DFT results

PBEsol gives Heusler ScCu2Ga a minimum optical phonon frequency ω_min at the Γ point (imaginary modes negative) of 121.8 cm⁻¹, a direction-averaged CLTE at 300 K of 16.08 10⁻⁶/K, a Grüneisen γ(300 K) of 2.074, a molar heat capacity at constant pressure and 300 K of 98.24 J/(mol K) and a S(298.15 K) of 141.28 J/(mol K).
PBEsol gives full-Heusler NbFe2Al [Fm-3m] a minimum optical phonon frequency ω_min at the Γ point (imaginary modes negative) of 235.5 cm⁻¹, a direction-averaged CLTE at 300 K of 6.649 10⁻⁶/K, a Grüneisen γ(300 K) of 1.577, a molar heat capacity at constant pressure and 300 K of 88.36 J/(mol K) and a S(298.15 K) of 89.60 J/(mol K).
PBEsol gives NbP (niobium monophosphide) [P-6m2] a minimum optical phonon frequency ω_min at the Γ point (imaginary modes negative) of 345.2 cm⁻¹, a direction-averaged CLTE at 300 K of 5.231 10⁻⁶/K, a Grüneisen γ(300 K) of 1.329, a molar heat capacity at constant pressure and 300 K of 43.32 J/(mol K) and a S(298.15 K) of 42.82 J/(mol K).
PET-OMAD-S (machine-learned potential) predicts that OsTe2 [Pa-3] has a minimum optical phonon frequency ω_min at the Γ point (imaginary modes negative) of 92.05 cm⁻¹, a direction-averaged CLTE at 300 K of 6.206 10⁻⁶/K, a Grüneisen γ(300 K) of 1.376, a molar heat capacity at constant pressure and 300 K of 71.85 J/(mol K) and a S(298.15 K) of 102.87 J/(mol K).
PBEsol predicts that LiPtAl2 [Fm-3m] has a minimum optical phonon frequency ω_min at the Γ point (imaginary modes negative) of 196.5 cm⁻¹, a direction-averaged CLTE at 300 K of 11.55 10⁻⁶/K, a Grüneisen γ(300 K) of 1.781, a molar heat capacity at constant pressure and 300 K of 88.28 J/(mol K) and a S(298.15 K) of 100.28 J/(mol K).
PBEsol gives ScGaPAs [R3m] a minimum optical phonon frequency ω_min at the Γ point (imaginary modes negative) of 45.04 cm⁻¹, a direction-averaged CLTE at 300 K of 1.385 10⁻⁶/K, a Grüneisen γ(300 K) of 0.172, a molar heat capacity at constant pressure and 300 K of 91.36 J/(mol K) and a S(298.15 K) of 128.60 J/(mol K).
PBEsol predicts that rhombohedral aluminium carbide (Al4C3) [R-3m] (under 20 GPa pressure) has a minimum optical phonon frequency ω_min at the Γ point (imaginary modes negative) of 163.7 cm⁻¹, a direction-averaged CLTE at 300 K of 3.349 10⁻⁶/K, a CTE perpendicular to c at 300 K of 2.885 10⁻⁶/K, a linear expansion coefficient α_∥c at 300 K of 4.276 10⁻⁶/K, a Grüneisen γ(300 K) of 0.987 and a molar heat capacity at constant pressure and 300 K of 106.96 J/(mol K). Experimentally, Al4C3 (R-3m) at ambient pressure has a heat capacity of 116.8 J/(mol K) (powder, 298.15 K, adiabatic calorimetry).
PET-OMAD-S (machine-learned potential) predicts that gamma-titanium monoaluminide (TiAl) [P4/mmm] (under 6 GPa pressure) has a minimum optical phonon frequency ω_min at the Γ point (imaginary modes negative) of 287.5 cm⁻¹, a direction-averaged CLTE at 300 K of 9.571 10⁻⁶/K, a Grüneisen γ(300 K) of 1.530, a molar heat capacity at constant pressure and 300 K of 44.36 J/(mol K) and a S(298.15 K) of 45.02 J/(mol K). Measurements on TiAl (δ) at ambient pressure find a standard entropy of 52.3 J/(mol K) (298 K). Measurements on TiAl (γ, P4/mmm) at ambient pressure find a linear thermal expansion coefficient of 11 10⁻⁶/K (polycrystal, 300 K).